{"formula": "Cs2NaLiTe2", "sg": "P-4m2", "xc": "DFT-HSE06", "calculated minimum direct energy gap [eV]": 3.12, "calculated band gap including spin-orbit coupling [eV]": 2.75, "calculated min. direct gap (incl. SOC) [eV]": 2.86}
{"formula": "CsTlRhF6", "sg": "P312", "xc": "DFT-r2SCAN", "calculated minimum direct energy gap [eV]": 0.36, "calculated band gap including spin-orbit coupling [eV]": 0.24}
{"formula": "SrCoPuO5", "sg": "C2/c, monoclinic", "xc": "r²SCAN+U", "calculated minimum direct energy gap [eV]": 0.74, "calculated band gap including spin-orbit coupling [eV]": 0.64}
{"formula": "La4Ti5Si4O22", "sg": "C2/m, monoclinic", "xc": "DFT-HSE06", "calculated minimum direct energy gap [eV]": 1.16}
{"formula": "SrLaAgSeS2", "sg": "Cmcm, orthorhombic", "xc": "DFT-HSE06", "calculated minimum direct energy gap [eV]": 2.75, "calculated band gap including spin-orbit coupling [eV]": 2.57}
{"formula": "BaFe2Se3", "sg": "Pnma, orthorhombic", "xc": "r²SCAN0", "calculated minimum direct energy gap [eV]": 2.22, "experimental value": "band gap 0.25 eV (single crystal, 300 K, optical conductivity onset from reflectivity)"}
{"formula": "SrPu2O8", "sg": "C2/m, monoclinic", "xc": "DFT-HSE06", "calculated minimum direct energy gap [eV]": 2.73}
{"formula": "Cs3CdMn2Cl9", "sg": "P-3m1, trigonal", "xc": "DFT-HSE06", "calculated minimum direct energy gap [eV]": 4.14}
{"formula": "Na2PbHgF8", "sg": "P2/m", "xc": "DFT-r2SCAN", "calculated minimum direct energy gap [eV]": 3.19, "calculated band gap including spin-orbit coupling [eV]": 2.76}
{"formula": "Tl2MgTe2", "sg": "Ibam, orthorhombic", "xc": "DFT-HSE06", "calculated minimum direct energy gap [eV]": 1.81}
{"formula": "C8H6S2", "sg": "P21/c, monoclinic", "xc": "DFT-HSE06", "calculated minimum direct energy gap [eV]": 3.37, "calculated band gap including spin-orbit coupling [eV]": 3.21}
{"formula": "YTa7O19", "sg": "P-6c2", "xc": "DFT-HSE06", "calculated minimum direct energy gap [eV]": 4.87, "calculated band gap including spin-orbit coupling [eV]": 4.66, "ρ_calc [g cm⁻³]": 8.32, "signed distance to the hull of all other phases (positive above) [meV/atom]": -4}
{"formula": "ordered K0.8Na0.2Cl", "sg": "R-3m, rhombohedral", "xc": "DFT-HSE06", "calculated minimum direct energy gap [eV]": 6.51, "calculated band gap including spin-orbit coupling [eV]": 6.48}
{"formula": "Ba2InNbO6", "sg": "Fm-3m, cubic", "xc": "DFT-HSE06", "calculated minimum direct energy gap [eV]": 5.21}
{"formula": "RbBaPSe4", "sg": "P21/m", "xc": "DFT-HSE06", "calculated minimum direct energy gap [eV]": 2.33, "calculated band gap including spin-orbit coupling [eV]": 2.32}
{"formula": "Na2ThTe3", "sg": "C2/m", "xc": "DFT-HSE06", "calculated minimum direct energy gap [eV]": 2.28, "calculated band gap including spin-orbit coupling [eV]": 2.04, "calculated min. direct gap (incl. SOC) [eV]": 2.17}